With HSE06, we obtain for B2 RuV (biaxially strained by +1.5% in the (110) plane) a cell volume per atom of 13 Å³/atom. Experimentally, unstrained RuV (Pm-3m) has a volume of 13.50 Å³/atom (diffraction).